Calculations on the Co₇Ni₈Ga(210) surface (Cmmm) with r²SCAN yield a surface energy σ of 2.21 J/m^2. Calculations on BeCr₂S₄ (Fd-3m) with r²SCAN yield a calculated minimum direct band gap of 1.55 eV. With r²SCAN, we obtain for BeGeP2 (I-42d) (temperature: 450) a κL,c(450 K) from DFT (r2SCAN) + phonon BTE of 43.85 W/mK. Calculations on ZrPd₉Cu₂ (P4/mmm) with r²SCAN yield a volume per atom of 14.8 Å³/atom. Calculations on the point defect Li_Zn in ordered ZnTe₀.₅Se₀.₅ (R3m) (site 3a at 0 0 0.49) with r2SCAN+rVV10 with HSE06 band edges yield a (-/0) thermodynamic transition level above the valence band edge of 0.06 eV and a (-/0) thermodynamic transition level below the conduction band edge of 1.48 eV. With r2SCAN+rVV10, we obtain for SrCaMgSbAs (Cmc2₁) an electric field gradient Vzz at Sr of 1.97 ×10²¹ V/m², a ηQ(Sr) of 0.56, a Sr quadrupolar coupling magnitude of 14.5 MHz, a highest-frequency Sr NQR line of 2.35 MHz, an electric field gradient Vzz at Ca of 1.58 ×10²¹ V/m² and a ηQ(Ca) of 0.57. With PBEsol, we obtain for CrGa (Pm-3m) (+1.6% uniaxial strain along [111]) a unit-cell parameter a of 3.025 angstrom, a calculated density of 7.305 g/cm³, a ⟨dNN⟩ of 2.608 angstrom, a distance from chromium to the closest atom in its first coordination shell of 2.608 angstrom, a maximum distance from Cr to its first-shell neighbors of 2.654 angstrom and a ⟨ε⊥⟩ of -0.392 %. Calculations on Sc₂Ga (P6₃/mmc) with r²SCAN yield a density of states at the Fermi level of 0.82 per eV per atom. Calculations on SnF4 (I41/a) (at 300 K) with r²SCAN yield a phonon thermal conductivity of 4.2 W/mK, an isotopically pure lattice thermal conductivity of 4.3 W/mK, a κph with boundary scattering for 100 nm grains of 3.2 W/mK, a lattice component of thermal diffusivity of 1.5 mm²/s, a heat capacity at constant volume (Cv) of 2.85 MJ/(m³ K) and a heat-capacity-weighted anharmonic phonon linewidth as a percentage of frequency of 3.2. Calculations on Cu₂ScO₄ (I4₁/a) with r²SCAN yield a hydrostatic pressure coefficient of the energy gap of -4.8 meV/GPa, a calculated band-gap deformation potential dE_g/d ln V of 0.89 eV, a calculated direct-gap volume deformation potential aV of 0.79 eV, a volume dependence of the magnetic moment, ∂ln m/∂ln V of 0.16 and a bulk modulus of elasticity of 186 GPa. With PBEsol+SOC, we obtain for double perovskite strontium ferromolybdate (I4/m) a net spin moment of 0.40 μB per atom. As measured, it has a saturation moment per atom of 0.34 μB (tetragonal double perovskite, ceramic, SQUID magnetometry). Calculations on BaAg2Se2 (C2/c) with r2SCAN+rVV10 yield a 44 component of the elastic stiffness tensor in Voigt notation of 2.6 GPa, a 55 component of the elastic stiffness tensor in Voigt notation of 7.7 GPa, a 66 component of the elastic stiffness tensor in Voigt notation of 33.8 GPa, a 15 component of the elastic stiffness tensor in Voigt notation of 3.4 GPa, a 25 component of the elastic stiffness tensor in Voigt notation of 5.0 GPa and a 35 component of the elastic stiffness tensor in Voigt notation of 3.1 GPa. With HSE06+SOC, we obtain for mobile holes (h⁺) in Sr₆BiAl(BO₃)₆ (R-3) a highest power factor normalised by the relaxation time at 300 K of 8.4 ×10¹⁰ W/(m K² s), a highest power factor normalised by the relaxation time at 600 K of 8.0 ×10¹⁰ W/(m K² s) and a highest power factor normalised by the relaxation time at 900 K of 6.3 ×10¹⁰ W/(m K² s). Calculations on BaAu₆Sb₂ (P4/mmm) with r²SCAN yield an interband part of Im ε(ω) at a photon energy of 0.5 eV of 30, an interband part of Im ε(ω) at a photon energy of 0.75 eV of 23, an interband part of Im ε(ω) at a photon energy of 1 eV of 32, an interband part of Im ε(ω) at a photon energy of 1.25 eV of 32, an interband part of Im ε(ω) at a photon energy of 1.5 eV of 23 and an interband part of Im ε(ω) at a photon energy of 2 eV of 15. With r²SCAN, we obtain for LaScRh (P4/nmm) a volume per atom of 23.9 Å³/atom. With r2SCAN+Gutzwiller, we obtain for Ni₁₁Ir (P-3m1) a quasiparticle mass renormalisation m*/m_DFT within the Gutzwiller approximation (GA) of 1.20. Calculations on barium monoferrite (BaFe₂S₄) with r²SCAN yield a bulk modulus B of 31 GPa. Calculations on the point defect Va_Zn⁰ in MgZn₂O₃ (Cc) (site 4a at 0.0 0.25 0.5, Zn-rich) with r²SCAN yield a formation energy of the unrelaxed defect of 7.00 eV and a change in net magnetisation of 2 μ_B. Calculations on Ba₂TlIn (Amm2) with r²SCAN yield a Ba-5d N(EF) per eV per Ba atom of 0.24, a Tl-6s N(EF) per eV per Tl atom of 0.032, a Tl-6p N(EF) per eV per Tl atom of 0.20, an In-5s N(EF) per eV per In atom of 0.032 and an In-5p N(EF) per eV per In atom of 0.22. With r²SCAN, we obtain for Al₂CS (I-42d) (at 300 K) an intragranular κ_lat along the a axis (grain size 100 nm) of 29 W/mK, an intragrain lattice thermal conductivity along b for a grain size of 100 nm of 29 W/mK and a lattice contribution to the thermal conductivity along c within one grain of size 100 nm of 27 W/mK. With r2SCAN+U, we obtain for Co₂GeO₅ (P2₁/c) a calculated density of 6.37 g/cm³ and a decomposition energy ΔEd (compound minus competing phases) of 53 meV per atom. With r²SCAN, we obtain for Sc₃Ni₆Ge₂ (Im-3m) a volume-normalized absorption cross section of a small nanosphere in water (400–700 nm) of 17 μm²/μm³ and a volume-normalized absorption cross section of a small nanosphere in water (700–1350 nm) of 3.6 μm²/μm³. Calculations on AgMg₂GaTe₄ (I-42m) with G0W0 with spin-orbit coupling yield a calculated electronic band gap of 2.37 eV. With r²SCAN, we obtain for LiNbWO₆ (P-42₁m) a largest linear electro-optic coefficient of 56.4 pm/V, a largest product of the cubed refractive index and the Pockels coefficient of 586 pm/V and a highest n³r normalized by the relative permittivity in the field direction of 4.45 pm/V.